{"formula": "wolframite-type ScTaO4", "xc": "r²SCAN", "volumetric mass density [g/cm3]": 6.89, "signed distance to the hull of all other phases (positive above) [meV per atom]": -72, "cohesive energy (E_coh) [eV per atom]": 7.35}
{"formula": "TiMoSeTe3", "sg": "C2/m, No. 12", "case": "sheet, thickness of 2 layers", "xc": "rVV10", "energy of cleavage [J m-2]": 0.57}
{"formula": "Sr2Ta2O7", "sg": "Cmc21", "xc": "r²SCAN", "average electron effective mass [m_e]": 0.93}
{"formula": "Sr2Pb2MnFeTaWO12", "sg": "Cc, No. 9", "xc": "r²SCAN", "max. AM spin splitting [eV]": 0.30, "average altermagnetic (AM) splitting of opposite-spin bands [eV]": 0.077, "energy gain of the most stable altermagnetic configuration over the lowest non-altermagnetic one [meV per magnetic atom]": 19.3}
{"formula": "tetragonal TlInTe2", "xc": "HSE06@PBE", "calculated E_gap [eV]": 1.04, "observed": "band gap = 0.86 eV (indirect)"}
{"formula": "cubic BP(110) on TiO2(101) [I4_1/amd]", "xc": "r2SCAN+rVV10 with HSE06 band edges", "valence band offset ΔEv (positive if lower in TiO2) [eV]": 2.73, "conduction band offset ΔEc (positive if lower in TiO2) [eV]": 1.08}
{"formula": "ErNi2Al3", "sg": "P6/mmm, No. 191", "xc": "r²SCAN", "remark": "metallic, and in good metals electrons carry most of the heat", "K/G": 1.57, "P-wave velocity VP [km/s]": 5.97, "transverse acoustic velocity [km/s]": 3.51, "average sound velocity [km/s]": 3.89, "Debye temperature θD [K]": 465, "minimum lattice thermal conductivity κ_min [W/mK]": 1.2}
{"formula": "LuCoC2", "sg": "Amm2, No. 38", "xc": "r²SCAN", "elastic constant C44 [GPa]": 150, "elastic constant C55 [GPa]": 90.1, "elastic constant C66 [GPa]": 91.0}
{"formula": "Zr2Cr3Ir", "sg": "Cmcm, No. 63", "xc": "r2SCAN with spin–orbit coupling", "net spin magnetization [T]": 0.23}
{"formula": "Rb2KIrBr6", "sg": "Fm-3m, No. 225", "xc": "r2SCAN+rVV10", "energy above the hull (EAH) [meV per atom]": 47, "cohesive energy (E_coh) [eV per atom]": 3.22, "volumetric mass density [g/cm3]": 4.41, "E_form (SOC) [eV per atom]": -1.309}
{"formula": "primitive tetragonal HoRh4B4", "xc": "r²SCAN", "mean Bader atomic volume of holmium [Å^3]": 14.0, "mean Bader atomic volume of rhodium [Å^3]": 14.7, "mean Bader atomic volume of boron [Å^3]": 7.8}
{"formula": "BiRuTe", "sg": "P2_1/c, No. 14", "xc": "r²SCAN", "K0 [GPa]": 107}
{"formula": "Nb4V2Si3C3", "sg": "C2/c, No. 15", "xc": "r²SCAN", "Nb 4d electron count per atom (filled states)": 4.2, "centre of gravity of the occupied Nb 4d states with respect to the Fermi energy [eV]": -3.48, "V 3d electron count per atom (filled states)": 3.9, "centre of gravity of the occupied V 3d states with respect to the Fermi energy [eV]": -2.69, "Si 3p electron count per atom (filled states)": 2.8, "centre of gravity of the occupied Si 3p states with respect to the Fermi energy [eV]": -3.76}
{"formula": "alpha-Ta2C", "xc": "HSEsol", "remark": "doubtful", "mean Fermi speed [10⁵ m/s]": 4.715}
{"formula": "YGe2", "sg": "I4_1/amd, No. 141", "xc": "PBEsol", "mean density of states in a window of roughly ±0.2 eV centred on EF [states/eV per atom]": 0.337}
{"formula": "V3Ni2Ir3", "sg": "Immm, No. 71", "xc": "r²SCAN", "largest local spin moment inside an integration sphere [μ_B]": 0.96}
{"formula": "largely disordered NiY gate electrode on ZrO2, with 2 O/nm² at the interface", "xc": "r2SCAN with HSE06 band edges", "remark": "a learned potential made the glass; doubtful", "hole Schottky barrier [eV]": 4.40}
{"formula": "PbSn3Te4", "sg": "Cmmm, No. 65", "xc": "r2SCAN with spin–orbit coupling", "r²SCAN bandgap including SOC [eV]": 0.00}
{"formula": "Pd2ZnSi", "sg": "Cmcm, No. 63", "xc": "r²SCAN", "elastic constant C44 [GPa]": 63.6, "elastic constant C55 [GPa]": 52.4, "elastic constant C66 [GPa]": 26.1}
{"formula": "Eu2BN2I", "sg": "P2_1/m, No. 11", "xc": "r²SCAN", "net magnetization [T]": 1.19}
{"formula": "TiO2(B)", "xc": "r²SCAN", "V/N [Å³ per atom]": 11.9, "observed": "TiO2 (P42/mnm): volume = 10.41 Å³/atom (diffraction)"}
{"formula": "Dy2Ni2In", "sg": "Cmmm, No. 65", "xc": "r²SCAN", "mean Bader charge on dysprosium atoms [e]": 1.44, "mean Bader charge on nickel atoms [e]": -1.01, "mean Bader charge on indium atoms [e]": -0.85}
{"formula": "monoclinic ZrO2", "case": "La(Zr)-V(O) associate", "xc": "HSE06", "(+/2+) level relative to the valence band maximum [eV]": 0.25, "(+/2+) level's depth below the conduction band minimum [eV]": 4.96, "(0/+) level relative to the valence band maximum [eV]": 3.94, "(0/+) level's depth below the conduction band minimum [eV]": 1.27, "(-/0) level relative to the valence band maximum [eV]": 4.51, "(-/0) level's depth below the conduction band minimum [eV]": 0.69}
{"formula": "Rb2PaF7", "sg": "C2/c, No. 15", "xc": "r2SCAN+rVV10", "formation enthalpy [eV per atom]": -3.80}